Computed values

rhombohedral La2NO in R-3m by r2SCAN+rVV10 -> V/N 17.6 Å³/atom
hexagonal AuNa3 in P6_3/mcm by r²SCAN -> V/N 31.3 Å³/atom
BaAlSi in P-6m2 by PET-OMAD-S (machine-learned potential) -> V/N 26.9 Å³/atom
orthorhombic bismuth orthoborate in Pnma by r²SCAN -> V/N 12.0 Å³/atom; vs observed: BiBO3 (P21/c): volume 13.07 Å³/atom (diffraction)
CuAu-type In0.5Ga0.5P, +2% biaxial strain in the (001) plane by MACE-MPA-0 (machine-learned potential) -> V/N 24.2 Å³/atom
orthorhombic PbRbSb in Pnma by r2SCAN+rVV10 -> V/N 38.5 Å³/atom
orthorhombic copper aluminum telluride in Cmmm by r²SCAN -> V/N 28.9 Å³/atom
platinum by SCAN -> V/N 14.8 Å³/atom; vs observed: volume 15.09 Å³/atom (diffraction)
trigonal CsPt3Tl in P-3m1 by r²SCAN -> V/N 36.4 Å³/atom
hexagonal ordered In0.5Ga0.5S in P6_3mc by r2SCAN+rVV10 -> V/N 23.9 Å³/atom
tetragonal AsCuIn2Se2 in I-4m2 by r2SCAN+rVV10 -> V/N 25.5 Å³/atom
CaSnO3 in R-3 by r2SCAN+rVV10 -> V/N 13.2 Å³/atom; vs observed: volume 13.29 Å³/atom (diffraction)
Cs2TeSe2S2 in C2/m by r2SCAN+rVV10 -> V/N 33.3 Å³/atom
bcc elemental sodium, at 4 GPa by r²SCAN -> V/N 27.9 Å³/atom; vs observed: Na (Im-3m) at ambient pressure: volume 39.49 Å³/atom (293 K, diffraction)
B2 AgSc by PET-MAD-S 1.6 (machine-learned potential) -> V/N 20.0 Å³/atom; vs observed: volume 19.86 Å³/atom (diffraction)
tetragonal molybdenum monoarsenide in I4_1md by PET-OMAD-S (machine-learned potential) -> V/N 15.9 Å³/atom
AlB2-type zirconium boride by PBEsol -> V/N 10.1 Å³/atom; vs observed: volume 10.18 Å³/atom (diffraction)
γ-molybdenum monocarbide in P-6m2 by PET-OMAD-S (machine-learned potential) -> V/N 10.2 Å³/atom
tetragonal LaLuS2 in P4/mmm by PET-OMat-S (machine-learned potential) -> V/N 22.6 Å³/atom
cubic AuCa in Pm-3m by PBE -> V/N 24.2 Å³/atom
β′-AgMg by PET-MAD-S 1.6 (machine-learned potential) -> V/N 18.0 Å³/atom; vs observed: volume 17.64 Å³/atom (diffraction)
Tl2(OH)Br in P21/m by r2SCAN+rVV10 -> V/N 22.2 Å³/atom
tetragonal Al5TaTi2 in P4/mmm by PET-OMAD-S (machine-learned potential) -> V/N 15.7 Å³/atom
cubic Po2Ru in Pa-3 by r2SCAN+rVV10 -> V/N 24.6 Å³/atom
trigonal Cl6ReRu in P-31m by r2SCAN+rVV10 -> V/N 23.2 Å³/atom
trigonal IrPt2Rh in P3m1 by PET-OMat-S (machine-learned potential) -> V/N 15.0 Å³/atom
LiVO2F2 in P21 by r2SCAN+U -> V/N 11.3 Å³/atom
trigonal Gd2GeI2 in P-3m1 by r2SCAN+rVV10 -> V/N 33.4 Å³/atom
rock-salt calcium monoselenide by SCAN -> V/N 26.2 Å³/atom
tetragonal ordered Hf0.4Zr0.6O2 in I4/mmm, -1% biaxial strain in the (001) plane by PBE -> V/N 10.9 Å³/atom
cubic LaN3Tc in Pm-3m by r2SCAN+rVV10 -> V/N 12.1 Å³/atom
tetragonal Cd2LiP2 in I4/mmm by r2SCAN+rVV10 -> V/N 20.7 Å³/atom